Calculated properties

formula  case  theory  average volume per atom [Å3/atom]  experimental value
rock-salt titanium nitride  uniaxially strained by -1% along [111]  r²SCAN  9  unstrained TiN (Fm-3m): volume 9.49 Å³/atom (diffraction)